First-principles data

HSE06 hybrid DFT predicts that Sr3Fe2WO9 in C2/m has a theoretical direct gap E$_g$^dir of 2.80 eV and a theoretical band gap including spin-orbit coupling of 2.78 eV.
r2SCAN-L gives AuCuRu$_4$Sc$_6$ in I4/mmm an average DOS within approximately ±0.4 eV of the Fermi level of 0.497 states/eV per atom.
r2SCAN+U gives CuFeO$_3$ in C2/m a ΔE$_f$ of -1.0 eV/atom.
PET-OMat-S (machine-learned potential) predicts that a neutral $\mathrm{H_{i}}$ center in Al$_3$AsN$_2$ in P6$_3$mc (48-atom supercell, referenced to the pure elements) has a defect formation energy of 0.6 eV.
HSE06 hybrid DFT gives Er$_3$GaS$_6$ in Cmc2$_1$ (remark: 4f levels left out) a theoretical band gap E$_g$ of 3.1 eV. Measurements on it find a band gap of 3.08 eV (powder, optical absorption edge).
r2SCAN+rVV10 gives La$_2$PtS in R$\bar{3}$m a La-5d N(E$_F$) per eV per La atom of 0.77, a La-4f N(E$_F$) per eV per La atom of 0.079, a Pt-5d N(E$_F$) per eV per Pt atom of 0.070 and a S-3p N(E$_F$) per eV per S atom of 0.059.
r2SCAN meta-GGA gives La$_{10}$Sn$_3$Te$_3$ in P$\bar{6}$2m a theoretical band gap E$_g$ of 0.0 eV.
PET-OMAD-S+D3(BJ) (machine-learned potential) gives In3Ga2AlP6 in Pm (at 1.5 GPa) a cell volume per atom of 22 Å³ per atom.
r2SCAN+rVV10 gives ClLaPo in P4/nmm a shear modulus of elasticity of 28.7 GPa, a Young's modulus of 74.0 GPa, a Poisson's ratio of 0.29, a theoretical density of 7.17 g/cm3, a bulk modulus under hydrostatic loading of 58.4 GPa and a universal elastic anisotropy index of 0.26.
r2SCAN meta-GGA gives DyErO$_2$S in P3m1 a hole effective mass in the ab plane of 0.76 mₑ and a hole effective mass along the c axis of 5.5 mₑ.
r2SCAN meta-GGA predicts that CaCu$_2$Ga$_2$ in I4/mmm has a cell volume per atom of 17 Å³ per atom.
r2SCAN meta-GGA gives InNi$_2$Pt$_9$ in P4/mmm an absolute local spin moment on Ni including SOC of 1.01 Bohr magnetons.